Simulation summary

r²SCAN gives Ti3Ni4Sb4 (I-42m) a strongest infrared line wavenumber of 262 cm-1, a band strength A of the most intense IR absorption of 1773 km/mol, an infrared intensity sum of 3954 km/mol and a largest ω$_{LO}$ among the polar modes of 296 cm-1.

r²SCAN gives orthorhombic Au6 Bi5 (Cmmm, no. 65) a small-sphere absorption in water over the 400–700 nm range of 13 μm²/μm³ and a small-sphere absorption in water over the 700–1350 nm range of 3.3 μm²/μm³.

r²SCAN predicts that orthorhombic Pt2 Ti3 Zn2 (Cmmm, no. 65) has a ΔH$_f$ of -0.66 eV atom⁻¹.

r2SCAN+rVV10 predicts that triclinic Cl8 Cu2 Na1 Te1 (P$\bar{1}$, no. 2) has a local magnetic moment on Cu of 0.35 μ_B.

r²SCAN predicts that K2Al2Si3O10 (Fdd2) has a root-mean-square displacement of K along one axis at 0 K of 0.076 Å, a root-mean-square displacement of Al along one axis at 0 K of 0.047 Å, a root-mean-square displacement of Si along one axis at 0 K of 0.044 Å and a root-mean-square displacement of O along one axis at 0 K of 0.063 Å.

GGA-PBEsol gives InLaAg2 (Fm-3m) a ΔH$_f$ of -0.38 eV atom⁻¹.

r2SCAN+rVV10 gives C16H17NO3 (P-1) a calculated minimum direct energy gap of 2.77 eV.

r2SCAN+rVV10 predicts that triclinic Cl6 Cs1 Li1 Pb2 (P1, no. 1) has an effective mass of holes at an angle of 6° to [1$\bar{1}$1] of 0.38 m0, an effective mass of holes at an angle of 19° to [10$\bar{1}$] of 0.90 m0 and a hole mass m$_h$ at 23° off the b-axis of 1.2 m0.

r²SCAN gives α-GaPO$_4$ (P3$_1$21, no. 152) (remark: signs depend on the cell's orientation) a r$_{11}$^el of -0.56 pm/V and a r$_{41}$^el of 0.00 pm/V.

r2SCAN+U predicts that rhombohedral Fe1 O6 Sr3 Y1 (R$\bar{3}$c, no. 167) has a stiffness coefficient c$_{11}$ of 187 GPa, a stiffness coefficient c$_{12}$ of 71.1 GPa, a stiffness coefficient c$_{13}$ of 53.0 GPa, a stiffness coefficient c$_{33}$ of 293 GPa, a stiffness coefficient c$_{44}$ of 57.1 GPa and a stiffness coefficient c$_{14}$ of 8.6 GPa.

r²SCAN gives triclinic Al3 Na7 O8 (P$\bar{1}$, no. 2) a bulk-to-shear modulus ratio of 1.72, a compressional wave velocity of 6.69 km s⁻¹, a shear-wave speed c$_s$ of 3.83 km s⁻¹, a mean sound speed of 4.25 km s⁻¹, a Debye temperature T$_D$ of 543 K and a κ$_L$,min of 1.5 W/(m·K).

PET-OMat-S (machine-learned potential) predicts that orthorhombic Ag2 Pb1 Te3 (Imm2, no. 44) has a frequency of the lowest Γ-point optical mode (negative values denote imaginary frequencies) of 26.51 cm-1.

first-order quasi-harmonic phonons in HSE06 (with r2SCAN's k-mesh correction) predicts that scheelite-type YAsO$_4$ has a vibrationally corrected HSE06 volume V at T = 300 K of 11.75 Å³ per atom and a HSE06 share of the thermal expansion from γ > 0 modes offset by γ < 0 modes at 300 K of 0.00 %. When YAsO4 (I41/amd) is measured, the volume is 12.40 Å³/atom (diffraction).

r²SCAN predicts that orthorhombic In3 Mg1 Rh1 Y1 (Pmma, no. 51) has a ⟨q$_{Bader}$⟩(Y) of 1.61 e, a ⟨q$_{Bader}$⟩(Mg) of 1.53 e, a ⟨q$_{Bader}$⟩(Rh) of -1.66 e and a ⟨q$_{Bader}$⟩(In) of -0.49 e.

r²SCAN gives Li3AlF6 (Pna21) a square root of the a-axis mean-square displacement of F at 298 K of 0.105 Å, a r.m.s. amplitude of vibration of fluorine parallel to the b axis at 298 K of 0.101 Å and an rms thermal displacement of F atoms parallel to c at 298 K of 0.094 Å.

LDA (VWN) gives MnIr2Ge (Fm-3m) a net magnetic moment μ of 1.20 μB/atom.

r2SCAN+rVV10 gives La4Sb2N2S (C2/m) a stiffness coefficient c$_{44}$ of 44.3 GPa, a stiffness coefficient c$_{55}$ of 13.6 GPa, a stiffness coefficient c$_{66}$ of 42.4 GPa, a stiffness coefficient c$_{15}$ of 17.2 GPa, a stiffness coefficient c$_{25}$ of 1.3 GPa and a stiffness coefficient c$_{35}$ of 3.1 GPa.

r²SCAN predicts that orthorhombic Ba3 Cu9 Zn2 (Immm, no. 71) has a mean Bader atomic volume of barium of 27.4 Å3, a mean Bader atomic volume of copper of 17.8 Å3 and a mean Bader atomic volume of zinc of 17.1 Å3.

r²SCAN gives Ca6BiO8 (Fm-3m) a ρ of 4.30 g cm⁻³, a decomposition energy (negative if stable) of 51 meV atom⁻¹, a cohesive energy of 5.26 eV atom⁻¹ and a DOS at E$_F$ of 0.23 per eV per atom.

r2SCAN+rVV10 predicts that tetragonal Ag1 In2 P1 Se2 (I$\bar{4}$m2, no. 119) has an aa component of the lattice thermal conductivity tensor at 300 K (BTE with r2SCAN force constants) of 1.54 W/(m·K), a lattice thermal conductivity along the b axis at 300 K (BTE, r2SCAN) of 1.54 W/(m·K), a c-axis phonon thermal conductivity κ$_{ph}$ at T = 300 K (Boltzmann transport equation, r²SCAN meta-GGA) of 0.57 W/(m·K), a thermal-conductivity-weighted median phonon mean free path at 300 K from r2SCAN BTE calculations of 7.1 nm, a mean κ$_{lat}$ at 300 K with no phonon–isotope scattering (r2SCAN phonon BTE) of 1.22 W/(m·K) and a four-phonon contribution to the total scattering rate of heat-carrying phonons at 300 K (BTE, r2SCAN) of 40.6 %.

r²SCAN predicts that rhombohedral Pd1 Te1 (R3m, no. 160) has a shear modulus of elasticity of 31 GPa and a Young's modulus of 83 GPa.

r2SCAN+rVV10 gives monoclinic C$_3$H$_5$AgOS$_2$ (P2$_1$/c, no. 14) a bulk elastic modulus of 15 GPa.

r²SCAN predicts that tetragonal Mn1 Pt6 Ta1 (P4/mmm, no. 123) has a d(log moment)/d(log volume) of 0.27 and a bulk modulus (K) of 252 GPa.

HSE06 gives Te-site H in sphalerite ZnTe a transition level (-1/+1) above E$_v$ of 1.48 eV, a transition level (-1/+1) below E$_c$ of 0.84 eV, a double acceptor level (-2/-1) above E$_v$ of 2.00 eV and a double acceptor level (-2/-1) below E$_c$ of 0.32 eV.

r2SCAN + spin-orbit coupling predicts that hexagonal As1 Nd1 Pd1 (P6$_3$/mmc, no. 194) (remark: The undoped crystal's own electrons and holes change the coefficient by 10 μV/K or more up to 10²⁰ per cm³ at 300 K, up to 10²¹ at 600 K and up to 10²¹ at 900 K, and the second set's often at heavier doping and lower temperature too. Those values, of which some even have their sign reversed, hang on the overlap, and on giving electrons and holes the same relaxation time. r2SCAN can close a real gap. In the DFT code and without spin-orbit coupling, HSE06 gives these bands no gap) has an intrinsic carrier conc. (T = 300 K) of 6.8e+20 cm⁻³, an intrinsic carrier conc. (T = 600 K) of 7.6e+20 cm⁻³ and an intrinsic carrier conc. (T = 900 K) of 8.8e+20 cm⁻³.

r2SCAN with HSE06 band edges gives Cr$_3$Si/Si(001), with H segregated at the interface (remark: this method failed its lab check) a Schottky barrier height for electrons of 0.54 eV and a Schottky barrier height for holes of 0.58 eV.

r²SCAN gives monoclinic Au1 Sc2 Zn2 (Cm, no. 8) a width of the photon-energy range with hyperbolic dispersion of 0.00 eV and a ⟨ε$_2$^inter⟩ (800–2500 nm) of 50.

r²SCAN predicts that cubic W (Pm$\bar{3}$n, no. 223) has a CIE 1976 lightness of 83, a CIELAB a* of 1, a b* (CIELAB color) of 5 and a CIELAB chroma C* of 5.

r2SCAN+rVV10 predicts that monoclinic Ba1 S2 Sn1 (Pm, no. 6) (300 K) has a median mean free path of heat-carrying phonons of 17 nm, a median group velocity v$_g$ of the heat carriers of 2.0 km s⁻¹ and a κ-weighted median phonon relaxation time of 8.9 ps.

r²SCAN gives tetragonal Al4 Co3 Fe1 (P4/mmm, no. 123) a net magnetic moment μ of 0.00 μB/atom.

r2SCAN with HSE06 band edges gives interstitial Sr in Sr3WN4 (Pmn21) (remark: further charges may be stable) a zero-phonon line for hole capture in charge state 0 of 2.36 eV, a Franck–Condon relaxation energy on hole trapping by the 0 charge state of 0.28 eV, an average phonon energy for hole capture in charge state 0 of 46 meV, a lower limit of the Huang-Rhys parameter for hole capture at q = 0 of 6.0, a ΔE$_b$ (classical, nonradiative hole capture, q = 0) of 3.89 eV and a photoluminescence peak energy for radiative recombination of a valence-band hole with the defect in charge state 0 of 2.08 eV.

r²SCAN predicts that Ag2Au2Ge (C2/m) has an unscreened intraband plasma energy of 5.16 eV, a smallest eigenvalue of the unscreened plasma frequency tensor of 5.06 eV, a plasmonic quality factor −ε$_1$/ε$_2$ at 633 nm of 0.62, a solar energy absorption of an opaque layer of 30 %, a visible light transmittance of a 10 nm film of 21 % and a width of the photon-energy range with hyperbolic dispersion of 0.00 eV.